First-principles data

Formula	Space group	Case	experimental value	Method	Remark	Result
CuVTe2	P21/m	-	-	r2SCAN + spin-orbit coupling	-	orbital moments (spins along b, V) -0.022 μB
Fe9Ti2La	R-3m, rhombohedral	-	-	DFT-r2SCAN	-	plasma frequency 2.81 eV; rms Fermi velocity 2.73 ×10⁵ m/s; resistivity times mean free path 20.8 ×10⁻¹⁶ Ω m²; lowest plasma frequency 2.54 eV; highest plasma frequency 2.94 eV; resistivity times mean free path along best axis 18.5 ×10⁻¹⁶ Ω m²
triclinic HfZrO4 (101) [baddeleyite (-101)]/GeS2 (001)	-	-	-	r2SCAN+rVV10 with HSE06 band edges	-	valence offset (film less substrate) -0.45 eV; conduction offset (film less substrate) 1.45 eV
Ti2HfN3	Immm, orthorhombic	(103) face	-	DFT-r2SCAN	-	adsorption energy of F by r2SCAN -2.61 eV
TiBiTeO6	P-31c, trigonal	-	-	DFT-r2SCAN	-	quadrupole coupling size (O) 5.27 MHz; highest NQR line (O) 1.48 MHz
Cu3TiO4	P2/m	-	-	r2SCAN+U	without LO-TO splitting	highest zone-center phonon 783 cm⁻¹
thortveitite-type indium germanate	-	-	band gap 4.43 eV	HISS	-	calculated band gap 5.14 eV
double perovskite BiNaCs2Br6	-	-	-	r2SCAN+rVV10	-	formation energy -1.56 eV per atom
CuAl3As2Se2	P-4m2	-	-	DFT-r2SCAN	-	mean Bader basin volume (Cu) 15.3 Å³; mean Bader basin volume (Al) 7.1 Å³; mean Bader basin volume (As) 37.9 Å³; mean Bader basin volume (Se) 32.8 Å³
Hf2AlC	R-3m	-	-	DFT-PBEsol	without LO-TO splitting	highest zone-center phonon 612 cm⁻¹
zinc thioaluminate (ZnAl2S4)	I-42m, tetragonal	-	-	r2SCAN shifted to the HSE06 gap	-	refractive index at long wavelengths 2.19; electronic permittivity 4.80; refractive index at 589 nm 2.26; birefringence at long wavelengths 0.018; birefringence at 589 nm 0.019; Abbe number 24
CuCs5Sb2	R-3m, rhombohedral	(10-10) face, 9.2 Å film	-	DFT-r2SCAN	doubtful: the result may have an error that comes from the set-up or the analysis	surface electron affinity 1.51 eV
AuPd2Sb	P4/mmm, tetragonal	-	-	DFT-r2SCAN	-	width of hyperbolic range 0.00 eV; mean interband ε2 from 800 to 2500 nm 35
L12 GaFe3	Pm-3m, cubic	-	GaFe3 (Fm-3m): ordered moment 2.5 μB (for Fe)	optB88-vdW+SOC	-	density of states within about 0.2 eV of the Fermi level 0.578 states/eV per atom; largest spin moment on one atom 2.321 μB; largest orbital moment on one atom, in size 0.064 μB
Ru2YCaSi4	Pm, monoclinic	-	-	DFT-r2SCAN	metallic, and in good metals electrons carry most of the heat	bulk over shear modulus 2.13; longitudinal sound speed 6.34 km/s; transverse sound speed 3.40 km/s; mean sound speed 3.80 km/s; Debye temperature 433 K; minimum lattice thermal conductivity 1.1 W/(m K)
iridium trioxide (IrO3)	R-3c, rhombohedral	-	-	DFT-r2SCAN	-	volume 10.6 Å³ per atom
Rb3Sc3HfS8	R-3m	-	-	DFT-HSE06	-	calculated band gap 2.50 eV
AsPO4	Cmcm, orthorhombic	-	-	DFT-HSE06	-	density 3.461 g/cm³; mean distance to the nearest neighbour 1.590 Å; lattice constant a 6.591 Å; lattice constant b 6.480 Å; lattice constant c 7.635 Å; mean distance from the As site to its 8 nearest neighbours 2.410 Å
Al2AsP	R3m	-	-	DFT-r2SCAN	-	density 3.06 g/cm³; energy above competing phases 8 meV/atom; cohesive energy 4.04 eV/atom
Fe5Y	F-43m, cubic	-	-	DFT-r2SCAN	-	reflectance (450 nm) 59 %; reflectance (550 nm) 60 %; reflectance (633 nm) 63 %; reflectance (650 nm) 64 %
CrB3	R-3m	-	-	DFT-r2SCAN	-	electrons per atom (filled shells, Cr 3d) 5.0; band centre from the valence band top (filled shells, Cr 3d) -2.61 eV; electrons per atom (filled shells, B 2p) 2.5; band centre from the valence band top (filled shells, B 2p) -4.46 eV
HfP2S6	R3, rhombohedral	-	-	r2SCAN+rVV10	-	magnetic moment 0.00 μB per atom
TaMnLaCaO6	Pc, monoclinic	-	-	r2SCAN+U	-	bulk modulus 152 GPa
ScW	P4/nmm	-	-	DFT-r2SCAN	-	states at the Fermi level 0.72 per eV per atom
Ir2RhFe	I4/mmm, tetragonal	-	-	r2SCAN + spin-orbit coupling	-	spin magnetisation 0.73 T
Cu2Ni	I4/mmm, tetragonal	-	-	AM05	-	lowest optical phonon at the zone centre (negative if imaginary) 168.5 cm⁻¹
B20 RuGe	-	-	band gap 0.15 eV (B20 cubic, ceramic, electrical resistivity)	LDA+SOC	doubtful: the gap is so narrow that the bands may be crossed or inverted	calculated band gap 0.04 eV
CuCaO2	P21/m, monoclinic	-	CuCaO2 (P4/mmm): ordered moment 0.51 μB (for Cu)	DFT-HSE06	-	sizes of the largest moments within atomic spheres (Cu) 0.67 μB
In2Cs3Sb3	Cmcm, orthorhombic	-	-	r2SCAN+rVV10	-	energy above hull 27 meV/atom; cohesive energy 2.54 eV/atom; density 5.26 g/cm³; formation energy with spin-orbit coupling -0.541 eV/atom
amorphous As33Si15Ge6Se46	-	-	-	r2SCAN+D3	a learned potential made the glass	formation energy -0.151 eV/atom
Ir (100)/MgO (100) interface	-	-	-	r2SCAN+rVV10	-	shortest distance across 2.23 Å; interface dipole 2.18 eV
CoRh2Mo	Cmcm, orthorhombic	-	-	DFT-PBEsol	doubtful	magnetic moment 0.07 μB per atom